When AgCrZrS4 in P2 is calculated with r2SCAN, the Néel temperature is 37 K, the magnetic transition temperature from mean-field theory (MFT) is 101 K, the paramagnetic Curie–Weiss temperature is 80 K, the width of the magnon spectrum is 27 meV, the fastest spin-wave speed is 3.1 km/s and the minimum magnon velocity v_min is 0.31 km/s.
We ran r2SCAN on monoclinic Mn1 O1 Se1 Sr1 in P2_1/m and found that its volume per atom is 22.3 Å3/atom.
We ran HSE06 on monoclinic B1 In1 P1 Sb1 in P2_1/m and found that its N(E) within ~0.2 eV of EF is 0.243 states/eV per atom.
We ran r2SCAN on monoclinic I3 O9 Tb1 in P2_1/c and found that its DOS effective mass md* of the conduction band is 2.5 m_0, its Nc at 300 K is 1e+20 cm⁻³, its CB1–CB2 separation is 0.00 eV, its mh* is 5.4 m_0, its mdh* is 4.4 m_0 and its effective DOS Nv (T = 300 K) is 2.3e+20 cm⁻³.
When tetragonal Mg1 Se3 Zn2 in I-4m2 is calculated with HSE06, the calculated lowest direct bandgap is 2.757 eV.
When orthorhombic Co1 Fe1 Ga1 Mn1 in Pmmm is calculated with r2SCAN with spin–orbit coupling, the anisotropy constant K is 1.81 MJ/m³, the E_MAE is 0.19 meV per magnetic atom, the κ (magnetic hardness) is 0.87, the BH_max limit is 598 kJ/m³ and the spin magnetization μ₀M is 1.73 T. In experiments on Co1 Fe1 Ga1 Mn1 (F-43m), the saturation moment per atom is 0.8025 μB (5 K, SQUID magnetometry).
We ran r2SCAN on tetragonal Bi1 Ge2 O8 Zr1 in I-4m2 (remark: has imaginary modes) and found that its min. phonon freq. (imag. as negative) is -244 cm-1.
When monoclinic Co1 P2 in P2_1/c is calculated with PBE0, the enthalpy of formation is -0.45 eV atom⁻¹.
We ran r2SCAN on HfTa2Si2 in P4/mbm and found that its real part of the dielectric function at 633 nm is 3.2 and its optical dielectric constant (imaginary part, 633 nm) is 25.
We ran r2SCAN on Y2Zn3Ge in Fmmm and found that its mass density is 6.22 g/cm^3.
When triclinic P3 Pb1 Sb1 Sn2 Zn1 in P1 ((100) plane strained biaxially by -0.5%) is calculated with r2SCAN, the volume per atom is 27.4 Å3/atom.
We ran PBEsol on rhombohedral P2 Rb4 Sn1 in R-3m (remark: without LO-TO splitting) and found that its highest Γ-point phonon frequency is 296 cm-1.